compound & symmetry & system & measured & functional & atomic volume [Å³ per atom] \\
\hline
Hf4TaN4 & I4/m & - & - & r2SCAN & 12.5 \\
Rb2ZrClI4Br & I4mm & - & - & HSE06 & 41.9 \\
Cu3MgO4 & P4_2/m & - & - & r²SCAN+U & 10.1 \\
Ti4Mo2Ga3C3 & C2/c & - & - & r2SCAN & 13.3 \\
NiAu3 & P4/mmm & -3% biaxial strain in the (001) plane & - & EAM (force field) & 15.4 \\
niobium dioxide & R3m & - & NbO2 (I41/a): volume 11.69 Å³/atom (diffraction) & LDA & 11.8 \\
Be2GaC & P-3m1 & - & - & r2SCAN & 10.0 \\
Co4Ni5 & I4/m & - & - & r2SCAN & 10.7 \\
Th3Ge & I-4 & spin-paired calculation & - & r2SCAN & 29.3 \\
Sr2MnSnO6 & I4/m & +2.4% biaxial strain in the (001) plane & - & PBEsol & 12.3 \\
Ac6CmO12 & R-3 & - & - & r2SCAN & 18.3 \\
FePd5 & Cmmm & - & - & r2SCAN & 14.6 \\
strontium titanate & Imma & - & SrTiO3 (Pm-3m): volume 11.91 Å³/atom (diffraction) & vdW-DF2 & 12.7 \\
In4Bi3Sb & P-43m & - & - & r²SCAN+rVV10 & 37.0 \\
Ti4Nb4SeS3 & I4mm & - & - & r²SCAN+D3(BJ) & 17.0 \\
CuMn5(PO4)4 & P2_1 & - & - & r²SCAN+U & 12.0 \\
C9H11NO5 & P21 & - & - & r²SCAN+rVV10 & 8.4 \\
BaZnSi2 & Pnma & - & - & r2SCAN & 22.5 \\
Pt3Ni & P4/mmm & - & - & PBEsol & 14.0 \\
Co6NiPt & P4/mmm & 1/1 SL & - & r2SCAN & 11.5 \\
CsCrTe2 & R3m & under 0.5 GPa pressure & - & MACE-MPA-0 (machine-learned potential) & 33.1 \\
RuCo2Ni2Si10 & R3m & under uniaxial strain of +2.4% in the [0001] direction & - & r2SCAN & 13.2 \\
Ca2TaCo4Si3 & P-4m2 & - & - & r2SCAN & 15.3 \\
LaAg2Zn9 & R-3m & - & - & r2SCAN & 16.4 \\
TaSbO5 & P4/n & - & - & optB88-vdW & 13.5 \\
Y5Co2Ge & I4/mcm & - & - & r2SCAN & 23.8 \\
NaIF6 & R-3 & - & - & r2SCAN & 15.9 \\
cadmium oxide & Fm-3m & under uniaxial strain of -0.8% in the [001] direction & unstrained CdO (Fm-3m): volume 12.94 Å³/atom (diffraction) & PBEsol & 12.9 \\
zirconium & Fm-3m & spin-paired calculation & Zr (Im-3m): volume 23.72 Å³/atom (diffraction) & r2SCAN & 23.3 \\
CaMg2Ge2 & I4/mmm & - & - & OFR2 & 21.6 \\
Pb4Hf3TeO13 & R3m & - & - & r2SCAN & 14.6 \\
KZn4P2As & P4/mmm & - & - & MACE-MPA-0+D3(BJ) (machine-learned potential) & 20.5 \\